triclinic C18H15F3O2S2 in P-1 / r2SCAN+rVV10 / mean atoms-in-molecules (AIM) charge on C 0.14 e / mean atoms-in-molecules (AIM) charge on H 0.11 e / mean atoms-in-molecules (AIM) charge on O -1.21 e / mean atoms-in-molecules (AIM) charge on S 0.11 e / mean atoms-in-molecules (AIM) charge on F -0.68 e
amorphous Si66H24O10 (ρ = 2.247 g/cm³) / r2SCAN+rVV10 (remark: a learned potential made the glass) / modulus of elasticity 87.698 GPa / mean coordination number ⟨r⟩ 3.729 / bond length averaged over all bonds 2.223 Å / formation energy per atom -0.224 eV atom⁻¹ / mean normal stress (positive in compression) 3.842 GPa
monoclinic Ag5InF8 (silver indium fluoride) in C2/m, electron carriers / HSE06 + spin-orbit coupling / (S²σ/τ)_max at T = 300 K 2.9 ×10¹⁰ W/(m K² s) / (S²σ/τ)_max at T = 600 K 8.3 ×10¹⁰ W/(m K² s) / (S²σ/τ)_max at T = 900 K 15 ×10¹⁰ W/(m K² s)
orthorhombic AlCrTi2Ta2O12 in Cmmm / HSE06 / volume 10.5 Å³/atom
Zr2PdNi3In2 in P-4m2 / LAK / DOS near E_F (about ±0.2 eV) 0.714 states/eV per atom
cubic Rb2TaSbO6 in Fm-3m / r²SCAN / D_calc 7.27 g/cc / energy relative to competing phases 58 meV/atom / atomization energy per atom 5.14 eV atom⁻¹
hexagonal Ti3Al intermetallic in P63/mmc, +2.4% biaxial strain in (10-10), no Poisson relaxation / LDA / computed E_g 0.00 eV [experiment: unstrained Ti3Al (P63/mmc): band gap 0 eV (metallic, no gap)]
cubic LaCuSn intermetallic in F-43m / PET-OMAD-S (machine-learned potential) (remark: without LO-TO splitting) / highest-frequency Γ mode without LO–TO splitting 148 cm^-1
orthorhombic HfTi2Si (hafnium titanium silicide) in Cmcm / r²SCAN / hyperbolic window width 0.00 eV / mean imaginary part of the interband dielectric function from 800 to 2500 nm 31
hexagonal Y3CuGeSe7 in P63, Al_Ge center / r2SCAN with HSE06 band edges / (0/−1) acceptor level above the valence band 0.04 eV / (0/−1) acceptor level below the conduction band 2.02 eV
monoclinic C12H13BrO2 in C2 / r2SCAN+rVV10 / rigidity modulus 4.7 GPa / modulus of elasticity 12.6 GPa / Poisson's ratio σ 0.33 / D_calc 1.68 g/cc / hydrostatic bulk modulus 12.2 GPa / universal anisotropy factor A_U 1.0
orthorhombic CrOCl in Pmmn / r2SCAN+D3 / unit-cell parameter a 3.184 Å / lattice parameter b 3.852 Å / c-axis lattice parameter 7.742 Å [experiment: a = 3.179 Å (on the paper's own axes)]
rhombohedral V2Fe3Ru3 intermetallic in R3m / r2SCAN + spin-orbit coupling / magnetic anisotropy constant K -0.13 MJ/m³ / magnetocrystalline anisotropy energy -0.021 meV per magnetic atom / net spin magnetization 1.08 T
Cu (111)/Sc2O3 (110) / r2SCAN+rVV10 with HSE06 band edges / φ_Bn 2.47 eV
NaInS2 (10-11) (R-3m) on an Y2Si2O7 (110) (C2/m) substrate / r2SCAN+rVV10 / work of separation per unit area 0.686 J m⁻² / minimum interfacial distance 2.20 Å / interfacial dipole energy -0.694 eV
tetragonal W2IrPt intermetallic in I4/mmm / r2SCAN+SOC / formation enthalpy -0.23 eV atom⁻¹
orthorhombic ZnF2 (zinc fluoride) in Pbcn, temperature: 300, grain: 20 / Boltzmann equation in PET-MAD, on a structure that the potential relaxed and DFT didn't / proportion of lattice thermal conductivity due to interband phonon tunnelling at 300 K (Boltzmann transport, machine-learned interatomic potential) 10.85 % / proportion of heat-carrying phonon scattering due to 4-phonon interactions at 300 K (Peierls-Boltzmann equation, machine-learning force field) 8.5 % / phonon MFP at 50% of cumulative κ_L at 300 K from the Boltzmann transport equation with an MLIP 12.9 nm / a-axis lattice thermal conductivity at 300 K (BTE, machine-learned potential) 4.98 W/mK / κ_ph,b (300 K, MLIP + BTE) 4.71 W/mK / c-axis lattice thermal conductivity at 300 K from the Boltzmann transport equation with a machine-learned potential 5.68 W/mK
Sc2Pt4Al3 in Cmce / r²SCAN / plasma energy ħω_p 3.11 eV / Fermi velocity v_F (rms) 3.87 ×10⁵ m/s / bulk resistivity × electron mean free path 21.6 ×10⁻¹⁶ Ω m² / ω_p,min 2.68 eV / highest plasma frequency ω_p in any direction 3.52 eV / resistivity–mean free path product along the best axis 17.4 ×10⁻¹⁶ Ω m²
triclinic Ag2CuPO4 in P1 / r²SCAN / elastic tensor component C11 117 GPa / elastic tensor component C12 76.8 GPa / elastic tensor component C13 70.0 GPa / elastic tensor component C22 111 GPa / elastic tensor component C23 71.0 GPa / elastic tensor component C33 93.8 GPa
orthorhombic HfRhGe2 (hafnium rhodium germanide) in Pbam / r²SCAN / imaginary part of the interband dielectric function at 0.5 eV 70 / imaginary part of the interband dielectric function at 0.75 eV 39 / imaginary part of the interband dielectric function at 1 eV 35 / imaginary part of the interband dielectric function at 1.25 eV 28 / imaginary part of the interband dielectric function at 1.5 eV 21 / imaginary part of the interband dielectric function at 2 eV 19
C24H21F2NO3 in P1 / r2SCAN+rVV10 / band gap pressure coefficient -58.5 meV/GPa / computed band gap volume deformation potential 0.69 eV / computed change in the smallest direct energy gap per unit volumetric strain 0.69 eV / hydrostatic bulk modulus 11.9 GPa
tetragonal SrCa2SnO (strontium calcium tin oxide) in P4/mmm / r²SCAN / D_calc 4.178 g/cc / mean nearest-neighbour distance 2.660 Å / average bond length from Ca to its 2 closest atoms 2.442 Å / average bond length from Sr to its 2 closest atoms 2.519 Å
TlH2N in P21/m, +1.5% biaxial strain in the (001) plane / mBJ (remark: doubtful: a label or description may not fit the structure that was computed) / computed E_g 1.44 eV
monoclinic C16H14O2 in P21 / r2SCAN+rVV10 shifted to the HSE06 gap / refractive index n (λ → ∞) 1.82 / ε_∞ 3.29 / RI at 589 nm 1.88 / long-wavelength birefringence 0.346 / optical anisotropy Δn (589 nm) 0.423 / Abbe number (ν_d) 15